Computed values

γ-trisilicon tetranitride, uniaxially strained by +1.6% along [110], zero transverse strain by PBEsol → calculated E_gap 3.0 eV [observed: unstrained Si3N4 (cubic spinel, Fd-3m): band gap 4.8 eV (powder, soft X-ray absorption and emission spectroscopy)]
NiAsF (P2/m, no. 10) by r²SCAN → calculated E_gap 0.0 eV
ThTeS (P4/nmm, no. 129) by HSE06 → calculated E_gap 0.9 eV
ordered Hg0.75Zn0.25Se (Amm2, no. 38), under 2 GPa pressure by LDA → calculated E_gap 0.0 eV